First-principles data

MgAuZn₂ (F4̄3m) was studied in DFT-r2SCAN, where its heat of formation equals -0.24 eV atom⁻¹.
Within r2SCAN+rVV10, SrPb₂Bi (P4/mmm) is found to have a ρ of 9.46 g/cm^3, a decomposition energy ΔE_d (compound minus competing phases) of 27 meV atom⁻¹, an E_coh of 3.16 eV atom⁻¹ and a density of states at the Fermi level of 0.61 per eV per atom.
C6Cl4O2 (P21/c) (-1.5% biaxial strain in the (001) plane) was studied in GAM (remark: doubtful), where its CBM effective mass equals 4.75 m0.
SrPtCl₆ (R3̄m) was studied in r2SCAN+rVV10, where its m_n* parallel to the (001) plane equals 0.60 m0 and its electron effective mass along c equals 0.38 m0.
Within a dielectric-dependent hybrid + SOC, the PbHfO₃/Ba₀.₅Sr₀.₅HfO₃ interface, (001) orientation, at the in-plane lattice constant of PbHfO₃ (remark: this method failed a lab check: barrier for electrons) is found to have a conduction band discontinuity ΔE_c (positive if higher in Ba₀.₅Sr₀.₅HfO₃) of 1.373 eV.
FeAlCrO4 (C2/c) was studied in r2SCAN+U, where its single-crystal elastic constant C46 equals -5.2 GPa.
Within r2SCAN+rVV10 with HSE06 band edges, hydrogen in an interstitial position (Hᵢ) in AgCu₂TaSe₄ (P4̄2m) is found to have a no-phonon line energy for hole trapping by the defect in charge state -1 of 1.28 eV, an E_rel (h⁺ capture at q = -1) of 0.24 eV, a luminescence band maximum for radiative capture of a hole by the defect with charge -1 of 1.05 eV and a luminescence band width at 300 K for capture of a hole by the defect with charge -1 of 0.27 eV.
Within DFT-r2SCAN, Ba₃Am₂O₇ (I4/mmm) is found to have a DOS at the Fermi level (SOC included) of 0.16 per eV per atom.
Within DFT-r2SCAN, CsCl-type CoBe is found to have an average Bader volume per Co atom of 15.2 Å3 and an average Bader volume per Be atom of 1.9 Å3.
A (010) slab of HfPtZn₂ (Cmcm) was studied in DFT-r2SCAN, where its adsorption energy of the undissociated CH₄ molecule with the r²SCAN meta-GGA equals -0.06 eV.
Within HSE06 + SOC, the Al₀.₀₆₂₅Ga₀.₉₃₇₅As₀.₃₁₂₅P₀.₆₈₇₅/In₀.₁₈₇₅Al₀.₃₁₂₅Ga₀.₅As interface, (001) orientation, at the in-plane lattice constant of GaAs₀.₈₁₂₅P₀.₁₈₇₅ is found to have a conduction band discontinuity ΔE_c (positive if higher in In₀.₁₈₇₅Al₀.₃₁₂₅Ga₀.₅As) of -0.028 eV, a valence band discontinuity ΔE_v (positive if higher in Al₀.₀₆₂₅Ga₀.₉₃₇₅As₀.₃₁₂₅P₀.₆₈₇₅) of -0.192 eV, a calculated bandgap of Al₀.₀₆₂₅Ga₀.₉₃₇₅As₀.₃₁₂₅P₀.₆₈₇₅ of 1.797 eV and a calculated bandgap of In₀.₁₈₇₅Al₀.₃₁₂₅Ga₀.₅As of 1.577 eV.
Within r2SCAN+rVV10, Cs₂AgYBr₆ (I4/m) is found to have a heat of formation of -1.82 eV atom⁻¹.
Zn₀.₆₇Ga₀.₁₇Hf₀.₁₆O₁.₂₅ glass was studied in r2SCAN+rVV10 (remark: a learned potential made the glass), where its mass density equals 6.298 g/cm^3, its Young's modulus E equals 103.529 GPa, its average cation coordination number equals 4.524, its mean bond distance equals 1.990 angstrom and its energy of formation equals -2.088 eV atom⁻¹.
Within r2SCAN + SOC, Cr2AlB2 (P4/mbm) is found to have a μ_orb of Cr (spins ∥ a) of -0.001 μ_B.
Within r2SCAN+rVV10, YAgCl₄ (P2/m) is found to have a mean atoms-in-molecules (AIM) charge on Ag of 0.61 e, a mean atoms-in-molecules (AIM) charge on Y of 2.18 e and a mean atoms-in-molecules (AIM) charge on Cl of -0.70 e.
Within r2SCAN+rVV10 shifted to the HSE06 gap, CeAg2CuCl8 (P-1) is found to have a long-wavelength refractive index of 2.41, an ε_∞ of 5.80, a RI at 589 nm of 2.17, a long-wavelength birefringence of 0.604, an optical anisotropy Δn (589 nm) of 0.944 and an energy at which direct absorption first reaches 1 per micrometre of 1.61 eV.
Antisite copper on the rubidium sublattice (Cu(Rb)) in RbCu₂VS₄ (Ama2) (in the growth that favours it most) was studied in r2SCAN with HSE06 band edges, where its formation energy at the VBM for charge state 0 equals 1.20 eV and its formation energy at the VBM for charge state -1 equals 3.38 eV.
Holes in K3VO2(SO4)2 (P21) was studied in r2SCAN + SOC (remark: The holes are so heavy that they may hop rather than move in bands, which the calculation assumes), where its maximum power factor divided by relaxation time at 300 K equals 0.34 ×10¹⁰ W/(m K² s), its maximum power factor divided by relaxation time at 600 K equals 0.41 ×10¹⁰ W/(m K² s) and its maximum power factor divided by relaxation time at 900 K equals 0.52 ×10¹⁰ W/(m K² s).
LiI2 (Cm) was studied in r2SCAN+D4, where its heat of formation equals -0.89 eV atom⁻¹.
Within DFT-r2SCAN, Ruddlesden-Popper Ba2ZrO4 (I4/mmm) is found to have an average linear thermal expansivity at T = 300 K of 10.3 ppm/K, a mean coefficient of linear thermal expansion from 300 to 1000 K of 11.2 ppm/K, a mean linear CTE at 300 K (full QHA) of 11.1 ppm/K, an average Gruneisen parameter at 300 K of 1.69, a thermal pressure slope α_V·K_T at 300 K of 3.5 MPa/K and a zero-point volume expansion of 0.51 % of volume.
SrLa₂Cu₃Ag₃ (P6̄2m) (-0.8% uniaxial strain along [11-20]) was studied in DFT-r2SCAN, where its mean transverse strain ε_trans equals 0.353 %.
ScCrTeO₆ (P3̄1c) was studied in DFT-HSE06, where its phonon MFP at 50% of cumulative κ_L at 300 K from the HSE06 Boltzmann transport equation equals 50.7 nm and its Γ_4ph/Γ_total of heat-carrying modes (300 K, BTE, HSE06) equals 2.5 %.
Au₃Sb₂ (R3̄m) was studied in DFT-r2SCAN, where its compression modulus equals 98 GPa.
tetragonal MoSi₂(110)/cubic Co₂FeAl(111) was studied in r2SCAN+rVV10, where its separation work equals 4.34 J m-2, its smallest cross-interface atomic separation equals 2.19 angstrom and its contact potential difference V_CPD equals 0.15 eV.
Within r2SCAN+rVV10, C₆H₉BrN₄O (P1̄) is found to have a N 2p orbital occupancy per atom of 3.4, an occupied N 2p band center relative to the valence band maximum of -6.15 eV, a Br 4p orbital occupancy per atom of 5.7 and an occupied Br 4p band center relative to the valence band maximum of -1.09 eV.
Ni₂RhZn₆ (P3̄m1) was studied in DFT-r2SCAN, where its Ni 3d orbital occupancy per atom equals 9.1, its mean energy of the filled nickel 3d states measured from the Fermi level equals -1.80 eV, its Rh 4d orbital occupancy per atom equals 8.9, its mean energy of the filled rhodium 4d states measured from the Fermi level equals -2.55 eV, its Zn 3d orbital occupancy per atom equals 10 and its mean energy of the filled zinc 3d states measured from the Fermi level equals -7.72 eV.
In the lab, In4(P2S6)3 (P21/c) shows a volume of 22.39 Å³/atom (diffraction). In₄(P₂S₆)₃ (P2₁/c) was studied in AM05 (remark: it relaxed far from the starting structure), where its volume equals 37.7 Å³ per atom.
Within DFT-r2SCAN, AgZn₃Ga₃ (P6₃/m) is found to have a D(E_F) of 0.32 per eV per atom.
Within DFT-r2SCAN, Hf₂FeRh (P4/mmm) is found to have a Hf 5d orbital occupancy per atom of 3.0, a mean energy of the filled hafnium 5d states measured from the Fermi level of -2.76 eV, a Fe 3d orbital occupancy per atom of 6.9, a mean energy of the filled iron 3d states measured from the Fermi level of -1.71 eV, a Rh 4d orbital occupancy per atom of 8.2 and a mean energy of the filled rhodium 4d states measured from the Fermi level of -3.52 eV.
Within DFT-r2SCAN, BiIn₂IrO₈ (Cmmm) (at 300 K) is found to have a wavenumber below which vibrational modes carry 50% of the heat current of 69 1/cm and a wavenumber below which vibrational modes carry 90% of the heat current of 179 1/cm.
A neutral Ag vacancy in Ag3AsS3 (R3c) (Ag-rich) was studied in DFT-r2SCAN, where its unrelaxed defect formation energy equals 0.52 eV.
Nickel replacing zinc (Ni(Zn)) in zinc-blende ZnTe was studied in r2SCAN+rVV10 with HSE06 band edges, where its ZPL (e⁻ capture at q = 0) equals 1.20 eV, its lattice relaxation energy for electron capture by the 0 charge state equals 0.18 eV, its ⟨ħω⟩ (e⁻ capture, initial q = 0) equals 17 meV, its lower bound on the HR factor for electron capture at charge 0 equals 10.3, its classical barrier height E_b for radiationless electron capture at defect charge 0 equals 1.49 eV and its peak photon energy emitted if electron capture by the 0 charge state is radiative equals 1.03 eV.